Computed values

Calculations on triclinic Bi4V2O11 [No. 2] with DFT-r2SCAN yield a vibrational entropy at 50 K of 61 J/(mol K), a vibrational entropy at 100 K of 156 J/(mol K), a vibrational entropy at 200 K of 320 J/(mol K), a vibrational entropy at 298 K of 445 J/(mol K), a vibrational entropy at 600 K of 706 J/(mol K) and a vibrational entropy at 1000 K of 911 J/(mol K). Measurements on CdS (F-43m) find a volume of 24.81 Å³/atom (diffraction) and a density of 4.82 g/cm³ (cubic). Measurements on CdS (P63mc) find a bulk modulus of 59 GPa and a heat capacity of 49.62 J/(mol K) (300 K). Calculations on hawleyite (CdS) with DFT-r2SCAN yield a mean atomic volume V_at (T = 300 K) of 25.52 Å³/atom, a density at room temperature of 4.70 g/cm^3, a static bulk modulus of 61 GPa, a bulk modulus at 0 K of 60 GPa, a bulk modulus at room temperature of 59 GPa and a heat capacity C_p at room temperature of 46.4 J/(mol K). Calculations on tetragonal Hf8Ru2CoRh [No. 139] with PBEsol+DMFT yield a Sommerfeld coefficient γ of 34.03 mJ/(mol K²). With DFT-r2SCAN, we obtain for Na2MgSiO4 [Pna21] a heat capacity at constant volume (50 K) of 21.6 J/(mol K), a heat capacity at constant volume (100 K) of 60.8 J/(mol K), a heat capacity at constant volume (200 K) of 114.4 J/(mol K), a heat capacity at constant volume (298 K) of 144.0 J/(mol K), a heat capacity at constant volume (600 K) of 180.0 J/(mol K) and a heat capacity at constant volume (1000 K) of 192.0 J/(mol K).